Simulation summary

| Formula | Symmetry | Case | Method | Remark | Result | experimental value |
|---|---|---|---|---|---|---|
| ZnGePAs | Cc | - | r2SCAN | - | hole mass (harmonic mean over directions) 0.173 m_e; highest zone-centre vibration of the computed cell 374.3 cm⁻¹ | - |
| Zn₂SiO₄ phase IV | - | - | r2SCAN | - | highest polar longitudinal frequency 1005 cm-1 | - |
| La₅Si₂Te | I4/mcm | - | r2SCAN | - | magnetic moment 0.33 μB/atom | - |
| RbCd₂PuCl₈ | P1̄ | - | r2SCAN+rVV10 | - | energy above hull 95 meV/atom; cohesive energy 3.34 eV/atom; density 3.99 g/cm³; formation energy with spin-orbit coupling -1.853 eV/atom | - |
| Cd on a ZnTe(001) substrate | - | - | r2SCAN | - | interface energy 0.232 J/m² | - |
| HfGeSe | P4/nmm | - | r2SCAN + SOC | The undoped crystal's own electrons and holes change the coefficient by 10 μV/K or more up to 10²⁰ per cm³ at 300 K, up to 10²¹ at 600 K and up to 10²¹ at 900 K, and the second set's often at heavier doping and lower temperature too. Those values hang on the overlap, and on giving electrons and holes the same relaxation time. r2SCAN can close a real gap. HSE06 gives these bands no gap | undoped conductivity over relaxation time (a, 300 K) 110 ×10¹⁸ per Ω m s; undoped conductivity over relaxation time (a, 600 K) 180 ×10¹⁸ per Ω m s; undoped conductivity over relaxation time (a, 900 K) 240 ×10¹⁸ per Ω m s; undoped conductivity over relaxation time (c, 900 K) 30 ×10¹⁸ per Ω m s | - |
| zinc-blende CdTe | F-43m | Ag on Cd's site next to P on Te's site | HSE06 | the host may rearrange around P_Te(+1) | binding energy (positive if they attract) (Ag_Cd(0) + P_Te(+1) + h⁺ → Ag_Cd–P_Te(+2)) 0.80 eV | - |
| monoclinic EuI₂ | - | - | r2SCAN+rVV10 | - | isochoric specific heat at 298 K 0.182 J/(g K) | - |
| ordered Ga₀.₅Al₀.₅N | P3m1 | ε_biax = -1.2% in the (101̄0) plane | r2SCAN | - | energy relative to the unstrained cell 4.396 meV/atom; mean in-plane stress, positive in tension -5.218 GPa | - |
| InPO4 | Pnma | - | r2SCAN | - | volume 12.4 Å³/atom | InPO4 (Cmcm): volume = 11.75 Å³/atom (diffraction) |
| BaRh₁₂B₆ | R3̄m | - | r2SCAN | - | states at the Fermi level 0.78 per eV per atom | - |
| Mg3In | R-3m | - | r2SCAN | - | elastic constant (C11) 69.3 GPa; elastic constant (C12) 32.8 GPa; elastic constant (C13) 31.5 GPa; elastic constant (C33) 73.6 GPa; elastic constant (C44) 21.2 GPa; elastic constant (C14) -1.4 GPa | - |